Na2NbWO5N (Pc) / r²SCAN, of the electrons alone, at long wavelengths / optical refractive index: 2.328 / optical birefringence: 0.050
IrV2B2 (P4/mbm, tetragonal) / r²SCAN / calculated density: 10.22 g/cm³ / ΔE vs. competing phases: 96 meV per atom / cohesion energy: 6.47 eV/atom / density of states at the Fermi level: 0.74 per eV per atom
Heusler LuNi2Sn (Fm-3m) / PBEsol / density of states N(E) averaged over approximately EF ± 0.2 eV: 0.646 states/eV per atom / average electron speed at the Fermi level: 3.985 10⁵ m/s / G_VRH: 46.89 GPa / Hill-averaged Young's modulus: 126.0 GPa / C11: 186.8 GPa / C12: 107.9 GPa
SbAsBr6 (P31c, trigonal) / r²SCAN+D3 / total magnetic moment per atom: 0.00 μ_B/atom
Pt3Hf2Sc3 (P63/mcm, hexagonal) / r²SCAN / calculated density: 11.44 g/cm³ / ΔE vs. competing phases: 64 meV per atom / cohesion energy: 6.25 eV/atom / density of states at the Fermi level: 1.06 per eV per atom
La4O4SeS (C2/m) / PET-OMAD-S (machine-learned potential) / incompressibility: 98 GPa
LaI (P63/mmc) / r²SCAN / volume: 33.5 Å³ per atom [expt.: volume = 32.46 Å³/atom (diffraction)]
PdSc2Te (Fm-3m, cubic) / PBE / ΔHf: -0.69 eV/atom
Sn4CaLi4Te7 (P3m1, trigonal) / r²SCAN+rVV10 / total magnetic moment per atom: 0.00 μ_B/atom
HfMg6O8 (Fm-3m, cubic) / HSE06 / calculated minimum direct band gap: 6.23 eV
Np2CaO6 (C2/c, monoclinic) / r²SCAN (remark: the magnetic order is undecided) / maximum on-site magnetic moment: 1.77 Bohr magnetons / μ_0M_s: 0.40 T / FM stabilisation energy against the most favourable competing order: 0.0 meV per magnetic atom
VLaO3 (I4/mcm, tetragonal) / r²SCAN+U / volume: 12.1 Å³ per atom [expt.: VLaO3 (Pnma): volume = 12.08 Å³/atom (diffraction)]